Simulation summary

| Formula | Space group | Case | Functional | Remark | Result | measured |
|---|---|---|---|---|---|---|
| BaMn2O(PO4)2 | C2, no. 5 | - | r²SCAN+U | - | vibrational entropy at 50 K 22 J/(mol K); vibrational entropy at 100 K 71 J/(mol K); vibrational entropy at 200 K 171 J/(mol K); vibrational entropy at 298 K 256 J/(mol K); vibrational entropy at 600 K 448 J/(mol K); vibrational entropy at 1000 K 612 J/(mol K) | - |
| Sc5Ge3 | P6_3/mcm, no. 193 | element: Sc | a learned potential, harmonic, on a structure that the potential relaxed and DFT didn't | - | first phononic band gap edge ratio from a machine-learned interatomic potential (upper/lower, 1 when there is no gap) 1; zero-point energy from a machine-learned potential 34.8 meV/atom; vibrational entropy at 298 K by a learned potential 240.0 J/(mol K); average vibrational frequency of Sc from a machine-learning potential 202 cm⁻¹; rms displacement of Sc along one axis at 298 K from a machine-learned potential 0.078 Å | - |
| A15 V3Ga | Pm-3n, no. 223 | - | r²SCAN | - | E_hull 29 meV/atom; E_coh 4.46 eV per atom; density of states at the Fermi energy 0.85 per eV per atom; γ_bare 8.04 mJ/(mol K²); calculated density 6.62 g/cm3 | Sommerfeld coefficient 96.8 mJ/(mol K²), density 6.64 g/cm³ (x-ray lattice parameters) |
| NbReS4 | R3m, no. 160 | - | PBEsol+DMFT | - | electronic specific heat coefficient Cel/T 11.532 mJ/(mol K²) | - |
| AgCu2SnF8 | C2/m | - | r²SCAN+U | - | E_hull 106 meV/atom; density of states at the Fermi energy 0.51 per eV per atom; γ_bare 14.5 mJ/(mol K²); calculated density 4.97 g/cm3; ΔEf with SOC -1.968 eV per atom | - |
| Mn5NiRh4 | P4/mmm, no. 123 | - | r²SCAN | - | E_hull 8 meV/atom; E_coh 4.65 eV per atom; density of states at the Fermi energy 0.65 per eV per atom; γ_bare 15.4 mJ/(mol K²); calculated density 9.10 g/cm3 | - |
| Ga4SiO8 | C2/m, no. 12 | - | r²SCAN | - | constant-volume heat capacity at 50 K 21 J/(mol K); constant-volume heat capacity at 100 K 77 J/(mol K); constant-volume heat capacity at 200 K 169 J/(mol K); constant-volume heat capacity at 298 K 226 J/(mol K); constant-volume heat capacity at 600 K 291 J/(mol K); constant-volume heat capacity at 1000 K 312 J/(mol K) | - |
| Pd6InAs | P4/mmm, no. 123 | - | r²SCAN | - | E_hull 107 meV/atom; E_coh 4.09 eV per atom; density of states at the Fermi energy 0.29 per eV per atom; γ_bare 5.60 mJ/(mol K²); calculated density 11.09 g/cm3 | - |
| Hf6AuBi2 | P-62m, no. 189 | - | r²SCAN | - | E_hull 22 meV/atom; E_coh 5.40 eV per atom; density of states at the Fermi energy 0.56 per eV per atom; γ_bare 11.79 mJ/(mol K²); calculated density 13.99 g/cm3; ΔEf with SOC -0.272 eV per atom | - |
| BaCu2(AsO4)2 | P2_1/c, no. 14 | - | r²SCAN | - | vibrational entropy at 50 K 29 J/(mol K); vibrational entropy at 100 K 87 J/(mol K); vibrational entropy at 200 K 195 J/(mol K); vibrational entropy at 298 K 283 J/(mol K); vibrational entropy at 600 K 476 J/(mol K); vibrational entropy at 1000 K 632 J/(mol K) | - |
| ScZn2Sn2 | Cmcm, no. 63 | - | r²SCAN | - | E_hull 39 meV/atom; E_coh 2.98 eV per atom; density of states at the Fermi energy 0.26 per eV per atom; γ_bare 3.05 mJ/(mol K²); calculated density 6.98 g/cm3; ΔEf with SOC -0.278 eV per atom | - |
| CoPtCu6 | P-6m2, no. 187 | on the lattice of CoPtNi6 | PBEsol+DMFT | - | electronic specific heat coefficient Cel/T 56.296 mJ/(mol K²) | - |
| MgCoGe | P4/nmm, no. 129 | +0.75% biaxial strain in the (001) plane | PBEsol+DMFT | - | electronic specific heat coefficient Cel/T 6.225 mJ/(mol K²) | - |
| Sc2GaAlC | P4/mmm | - | r²SCAN | - | E_hull 43 meV/atom; E_coh 5.04 eV per atom; density of states at the Fermi energy 0.12 per eV per atom; γ_bare 1.40 mJ/(mol K²); calculated density 4.12 g/cm3 | - |
| Hf2Ag3In2 | C2/m, no. 12 | - | r²SCAN | - | E_hull 71 meV/atom; E_coh 3.81 eV per atom; density of states at the Fermi energy 0.54 per eV per atom; γ_bare 8.96 mJ/(mol K²); calculated density 10.95 g/cm3; ΔEf with SOC -0.076 eV per atom | - |
| (001)-oriented Ru2O5 surface | C2/m, no. 12 | 9.7 Å film | PBEsol+DMFT | - | electronic specific heat coefficient Cel/T 20.608 mJ/(mol K²) | - |
| Ba3BiO3Cl3 | Pnma, no. 62 | - | r²SCAN+rVV10 | - | vibrational entropy at 50 K 55 J/(mol K); vibrational entropy at 100 K 141 J/(mol K); vibrational entropy at 200 K 268 J/(mol K); vibrational entropy at 298 K 355 J/(mol K); vibrational entropy at 600 K 520 J/(mol K); vibrational entropy at 1000 K 646 J/(mol K) | - |
| Ba2CrTaO6 | P6_3/mmc, no. 194 | - | r²SCAN+U | - | constant-volume heat capacity at 50 K 37 J/(mol K); constant-volume heat capacity at 100 K 92 J/(mol K); constant-volume heat capacity at 200 K 163 J/(mol K); constant-volume heat capacity at 298 K 199 J/(mol K); constant-volume heat capacity at 600 K 234 J/(mol K); constant-volume heat capacity at 1000 K 244 J/(mol K) | - |
| CuCo | Pmma, no. 51 | - | PBEsol+DMFT | - | electronic specific heat coefficient Cel/T 36.96 mJ/(mol K²) | - |
| monoclinic BaCO3 | P2_1/m, no. 11 | - | r²SCAN | - | min. optical phonon freq. at Γ (imag. as negative) 62.28 cm⁻¹; average linear thermal expansion coefficient at 300 K 14.76 ×10⁻⁶ K⁻¹; Grüneisen γ(300 K) 0.996; heat capacity at constant pressure (300 K) 84.30 J/(mol K); S at 298.15 K 113.75 J/(mol K) | BaCO3 (Pnma): linear thermal expansion coefficient 23.2 10⁻⁶/K (powder, 298 to 1067 K, synchrotron X-ray diffraction), heat capacity 85.35 J/(mol K) (298 K), standard entropy 112.1 J/(mol K) (298 K) |
| amorphous Si56Ge24Al20 oxide | - | - | r²SCAN+rVV10 | a learned potential made the glass | vibrational entropy at 300 K 1.89 k_B per atom; E_ZPE 95.3 meV/atom | - |
| C6H4HgN4S2 | C2/c, no. 15 | - | r²SCAN+rVV10 | - | constant-volume heat capacity at 50 K 75 J/(mol K); constant-volume heat capacity at 100 K 128 J/(mol K); constant-volume heat capacity at 200 K 180 J/(mol K); constant-volume heat capacity at 298 K 219 J/(mol K); constant-volume heat capacity at 600 K 304 J/(mol K); constant-volume heat capacity at 1000 K 357 J/(mol K) | - |
| FeNbTe5 | Cmcm, no. 63 | - | r²SCAN+rVV10 | - | E_hull 37 meV/atom; E_coh 3.73 eV per atom; density of states at the Fermi energy 0.30 per eV per atom; γ_bare 4.90 mJ/(mol K²); calculated density 6.86 g/cm3; ΔEf with SOC -0.265 eV per atom | - |
| VSn2 | I4/mcm, no. 140 | - | r²SCAN | - | E_hull 4 meV/atom; E_coh 3.81 eV per atom; density of states at the Fermi energy 0.32 per eV per atom; γ_bare 2.25 mJ/(mol K²); calculated density 7.63 g/cm3; ΔEf with SOC -0.078 eV per atom | - |
| GaAl3As4 | Cm | - | PET-OMAD-S (machine-learned potential) | - | min. optical phonon freq. at Γ (imag. as negative) 58.74 cm⁻¹; average linear thermal expansion coefficient at 300 K 1.988 ×10⁻⁶ K⁻¹; Grüneisen γ(300 K) 0.247; heat capacity at constant pressure (300 K) 179.76 J/(mol K); S at 298.15 K 240.88 J/(mol K) | - |
| Ba3RhZn3 | C2/m | - | r²SCAN | - | E_hull 41 meV/atom; E_coh 2.54 eV per atom; density of states at the Fermi energy 0.56 per eV per atom; γ_bare 9.17 mJ/(mol K²); calculated density 5.56 g/cm3 | - |
| Ti2Ag | I4/mmm, no. 139 | -0.75% uniaxial strain along [100] | PBEsol+DMFT | - | electronic specific heat coefficient Cel/T 5.265 mJ/(mol K²) | - |
| Sc2IrPd | P4/mmm | - | r²SCAN | - | E_hull 17 meV/atom; E_coh 5.84 eV per atom; density of states at the Fermi energy 0.47 per eV per atom; γ_bare 4.40 mJ/(mol K²); calculated density 9.38 g/cm3; ΔEf with SOC -1.013 eV per atom | - |
| NbVTe2Cl6O2F8 | Pm | temperature: 300 | self-consistent phonons (a learned potential corrected by r²SCAN+rVV10, on DFT's structure as the potential relaxed it when warm) | - | SCPH phonon entropy Sph(300 K) from an ML potential with an r²SCAN correction 572 J/(mol K); anharmonicity measure σ^A at 300 K without zero-point motion (SCPH, r2SCAN-corrected potential) 0.26 | - |
| ZrS2 | P2_1/m, no. 11 | - | GGA-PBEsol | - | min. optical phonon freq. at Γ (imag. as negative) 102.4 cm⁻¹; average linear thermal expansion coefficient at 300 K 8.842 ×10⁻⁶ K⁻¹; Grüneisen γ(300 K) 1.115; heat capacity at constant pressure (300 K) 67.74 J/(mol K); S at 298.15 K 80.25 J/(mol K) | ZrS2 (P-3m1): linear thermal expansion coefficient 11.7 10⁻⁶/K (300 to 1273 K), heat capacity 68.8 J/(mol K) (298 K), standard entropy 18.7 cal/(mol K) (298 K) |
| Co3Al | P-6m2 | (11-20) surface, 5.1 Å film | PBEsol+DMFT | - | electronic specific heat coefficient Cel/T 83.64 mJ/(mol K²) | - |
| Sr2Ag4Zn3In | P-4m2, no. 115 | - | r²SCAN | - | E_hull 56 meV/atom; E_coh 2.42 eV per atom; density of states at the Fermi energy 0.48 per eV per atom; γ_bare 11.3 mJ/(mol K²); calculated density 6.77 g/cm3 | - |